DFT results

With DFT-r2SCAN, we obtain for Sc2Se3 (space group R-3) an electronic permittivity of 8.32, an ionic permittivity of 12.2, a refractive index of 2.88, a birefringence of 0.113, a reflectance below the gap of 0.235 and an electronic polarisability of 20.9 Å³ per formula unit.
With DFT-HSE06, we obtain for Ca7CuPt2O12 (space group C2) an electronic permittivity of 4.13, a refractive index of 2.03, a birefringence of 0.134, a reflectance below the gap of 0.116 and an electronic polarisability of 33.7 Å³ per formula unit.
Calculations on BaGa2SiSe6 (space group P1) with r2SCAN and r2SCAN+rVV10 yield an electronic permittivity of 6.23, an ionic permittivity of 6.53, a refractive index of 2.50, a birefringence of 0.092, a reflectance below the gap of 0.183 and an electronic polarisability of 39.7 Å³ per formula unit.
With DFT-HSE06, we obtain for Li2CdGeO4 (space group Pmn2_1) an electronic permittivity of 3.13, a refractive index of 1.77, a birefringence of 0.068, a reflectance below the gap of 0.077 and an electronic polarisability of 9.20 Å³ per formula unit.
With r2SCAN and r2SCAN+rVV10, we obtain for Ba6Hf5S16 (space group I4/mmm) an electronic permittivity of 7.29, an ionic permittivity of 46.0, a refractive index of 2.70, a birefringence of 0.066, a reflectance below the gap of 0.211 and an electronic polarisability of 110 Å³ per formula unit.
With DFT-r2SCAN, we obtain for Ca2SiO3Cl2 (space group I4/m) an electronic permittivity of 2.95, an ionic permittivity of 6.78, a refractive index of 1.72, a birefringence of 0.015, a reflectance below the gap of 0.070 and an electronic polarisability of 12.6 Å³ per formula unit.
With DFT-HSE06, we obtain for BiFeO3 (space group Pm) an electronic permittivity of 5.62, a refractive index of 2.37, a birefringence of 0.186, a reflectance below the gap of 0.165 and an electronic polarisability of 9.81 Å³ per formula unit. Measurements on BiFeO3 (R3c) find a refractive index of 3.22 (at 600 nm, 298 K, polycrystalline film, graded-index model, spectroscopic ellipsometry). Measurements on BiFeO3 (R3c) find a size of the birefringence of 0.34 (at 550 nm, optically negative, 297 K, retardation measured on an oblique cut).
With r2SCAN and HSE06, we obtain for double perovskite barium ytterbium niobate (remark: has imaginary modes) an electronic permittivity of 4.27, a refractive index of 2.07, a birefringence of 0.000, a reflectance below the gap of 0.121, an electronic polarisability of 18.4 Å³ per formula unit and a highest polar longitudinal frequency of 715 cm-1.
Calculations on hydrohalite (NaCl·2H2O) with DFT-HSE06 yield an electronic permittivity of 2.17, a refractive index of 1.47, a birefringence of 0.012, a reflectance below the gap of 0.037 and an electronic polarisability of 6.14 Å³ per formula unit.
With DFT-HSE06, we obtain for Ba3Rh2WO9 (space group P6_3/mmc) an electronic permittivity of 5.38, a refractive index of 2.32, a birefringence of 0.136, a reflectance below the gap of 0.158 and an electronic polarisability of 28.9 Å³ per formula unit.
With DFT-HSE06, we obtain for spinel silver molybdate an electronic permittivity of 4.31, a refractive index of 2.08, a birefringence of 0.000, a reflectance below the gap of 0.122 and an electronic polarisability of 12.6 Å³ per formula unit.
With DFT-HSE06, we obtain for Cu4TiSe4 (space group I-42m) an electronic permittivity of 8.12, a refractive index of 2.85, a birefringence of 0.018, a reflectance below the gap of 0.231 and an electronic polarisability of 29.8 Å³ per formula unit.
With r2SCAN+U and PBEsol+U, we obtain for VO2 (space group P4/ncc) an electronic permittivity of 7.14, an ionic permittivity of 7.76, a refractive index of 2.67, a birefringence of 0.293, a reflectance below the gap of 0.207 and an electronic polarisability of 5.48 Å³ per formula unit. As measured, VO2 (P21/c) has an electronic permittivity of 12 (295 K, infrared micro-transmission) and a refractive index of 2.59.
With DFT-r2SCAN, we obtain for BaPtF6 (barium hexafluoroplatinate) (space group R-3m) (remark: has imaginary modes) an electronic permittivity of 2.67, a refractive index of 1.64, a birefringence of 0.077, a reflectance below the gap of 0.058, an electronic polarisability of 10.1 Å³ per formula unit and a highest polar longitudinal frequency of 614 cm-1.
With DFT-r2SCAN, we obtain for BiRhTe (space group P2_13) an electronic permittivity of 32.4, an ionic permittivity of 8.94, a refractive index of 5.69, a birefringence of 0.000, a reflectance below the gap of 0.492 and an electronic polarisability of 15.4 Å³ per formula unit.
With PBEsol+U, we obtain for double perovskite Gd2MgIrO6 an electronic permittivity of 7.94, an ionic permittivity of 12.7, a refractive index of 2.82, a birefringence of 0.397, a reflectance below the gap of 0.227 and an electronic polarisability of 19.3 Å³ per formula unit.
Calculations on SrLaCuTe3 (space group Cmcm) with DFT-HSE06 yield an electronic permittivity of 7.48, a refractive index of 2.73, a birefringence of 0.142, a reflectance below the gap of 0.216 and an electronic polarisability of 30.9 Å³ per formula unit.
Calculations on AlPS4 (space group P222) with DFT-HSE06 yield an electronic permittivity of 3.70, a refractive index of 1.92, a birefringence of 0.099, a reflectance below the gap of 0.100 and an electronic polarisability of 17.1 Å³ per formula unit.
With DFT-r2SCAN, we obtain for AgVWO6 (space group P-31c) (remark: has imaginary modes) an electronic permittivity of 9.17, a refractive index of 3.03, a birefringence of 0.315, a reflectance below the gap of 0.253, an electronic polarisability of 19.0 Å³ per formula unit and a highest polar longitudinal frequency of 690 cm-1.
With r2SCAN and r2SCAN+rVV10, we obtain for GaSiAsS (space group P3m1) an electronic permittivity of 7.58, an ionic permittivity of 1.52, a refractive index of 2.75, a birefringence of 0.517, a reflectance below the gap of 0.218 and an electronic polarisability of 14.7 Å³ per formula unit.
Calculations on VSiO3 (space group C2/c) with DFT-HSE06 yield an electronic permittivity of 3.39, a refractive index of 1.84, a birefringence of 0.093, a reflectance below the gap of 0.088 and an electronic polarisability of 5.57 Å³ per formula unit.
Calculations on MgInBr3 (space group Pnma) with DFT-HSE06 yield an electronic permittivity of 4.41, a refractive index of 2.10, a birefringence of 0.052, a reflectance below the gap of 0.126 and an electronic polarisability of 17.9 Å³ per formula unit.
Calculations on Zn3MoN4 (space group Pmn21) with DFT-r2SCAN yield an electronic permittivity of 7.05, an ionic permittivity of 6.95, a refractive index of 2.66, a birefringence of 0.111, a reflectance below the gap of 0.205 and an electronic polarisability of 15.4 Å³ per formula unit.
Calculations on La3N2F3 (space group C2/m) with r2SCANh yield an electronic permittivity of 4.09, a lowest optical vibration at Γ of 69 cm⁻¹ and a highest vibration at Γ, with the longitudinal shift of 650 cm⁻¹.
Calculations on BaLaGa3O7 (space group Cmm2) with DFT-HSE06 yield an electronic permittivity of 3.30, a refractive index of 1.82, a birefringence of 0.029, a reflectance below the gap of 0.084 and an electronic polarisability of 18.7 Å³ per formula unit.
Calculations on thiogallate-type cadmium thioaluminate with DFT-r2SCAN yield an electronic permittivity of 4.65, an ionic permittivity of 2.97, a refractive index of 2.16, a birefringence of 0.029, a reflectance below the gap of 0.134 and an electronic polarisability of 20.9 Å³ per formula unit.
With DFT-r2SCAN, we obtain for Ca3Ga2O6 (space group I4/mmm) an electronic permittivity of 3.72, an ionic permittivity of 29.5, a refractive index of 1.93, a birefringence of 0.047, a reflectance below the gap of 0.101 and an electronic polarisability of 15.3 Å³ per formula unit.
With DFT-HSE06, we obtain for (NH4)2VO(P2O7) (space group P4bm) an electronic permittivity of 2.55, a refractive index of 1.60, a birefringence of 0.059, a reflectance below the gap of 0.053 and an electronic polarisability of 15.8 Å³ per formula unit.
Calculations on Na2Hf3O6(O2) (space group P2_1/m) with r2SCAN0 yield an electronic permittivity of 2.69, a lowest optical vibration at Γ of 49 cm⁻¹ and a highest vibration at Γ, with the longitudinal shift of 955 cm⁻¹.
Calculations on Gd3CdAlS7 (space group P6_3) with r2SCAN and HSE06 yield an electronic permittivity of 6.27, an ionic permittivity of 10.4, a refractive index of 2.50, a birefringence of 0.024, a reflectance below the gap of 0.184 and an electronic polarisability of 39.7 Å³ per formula unit.
Calculations on ScVCo2Sb2 (space group Pmn21) with DFT-HSE06 yield an electronic permittivity of 17.9, a refractive index of 4.23, a birefringence of 0.018, a reflectance below the gap of 0.382 and an electronic polarisability of 20.8 Å³ per formula unit.
Calculations on BeGeAsP (space group Cc) with DFT-r2SCAN yield an electronic permittivity of 10.4, an ionic permittivity of 1.12, a refractive index of 3.22, a birefringence of 0.074, a reflectance below the gap of 0.277 and an electronic polarisability of 13.4 Å³ per formula unit.